Simulation summary

According to r2SCAN+U, BCrNa3O7P in P2_1/m has an electron DOS mass mde of 6.8 m_0, a conduction-band effective DOS at 300 K of 4.4e+20 cm⁻³, an energy distance to the next-lowest conduction band with the same spin orientation of 0.09 eV, a mh* of 31 m_0, a mh* (DOS) of 16 m_0 and a NV (300 K) of 1.6e+21 cm⁻³.
According to r²SCAN, Ge2Sn2Sr3 in Immm has a L* of 66, an a* of 0.00, a yellowness (b*) of -12 and a CIE 1976 a,b chroma of 12.
At the r²SCAN level, GeSi2Sr2Zn in P6_3/mmc shows a bulk modulus B0 of 54 GPa.
According to r2SCAN+U, CsK2CeF6 in R3 has an E_f of -3.53 eV per atom.
At the r2SCAN+rVV10 level, AsGeY2 in Cmcm shows a volume per atom of 23.6 Å^3/atom.
At the r2SCAN shifted to the HSE06 gap level, AgF5Sr in C2/c shows a computed offset of the absorption onset above the band gap of 0.00 eV, a direct absorption edge (α = 10 μm⁻¹) of 2.06 eV and a maximum theoretical PV efficiency for a 0.5-micrometer-thick absorber (direct absorption only) of 22.0 %.
According to r²SCAN, Co5Mn6Pt in Immm has a product of resistivity and electron mean free path along the least favourable axis of 10.8 ×10⁻¹⁶ Ω m² and a degree of transport spin polarisation of 79 %.
At the r²SCAN level, Ga3Ir4La2Sn in P-4m2 shows a product of resistivity and electron mean free path along the least favourable axis of 29.2 ×10⁻¹⁶ Ω m².
At the HSE level, Pb2SeTe in R-3m shows a computed energy band gap of 0.94 eV. Measurements on PbSe0.5Te0.5 (alloy, Fm-3m) find a band gap of 0.3 eV (300 K, optical gap).
At the r2SCAN+rVV10 level, Cl10CoGd6 in P-1 shows a ΔE_hull of 0.0 meV per atom, an atomization energy per atom of 4.75 eV per atom and a crystallographic density Dx of 4.81 g cm⁻³.
According to HSE, Li4P2Sr in R-3m has an ε∞ of 6.61, a refractive index (RI) of 2.57, an optical anisotropy Δn of 0.128, an electronic zero-frequency reflectivity R(0) of 0.193 and an optical polarizability of 19.4 Å³ per formula unit.
At the r2SCAN+U level, LiBaCeBr6 in P-31c shows a centre of gravity of the occupied Br 4p states with respect to the top of the valence band of -2.28 eV.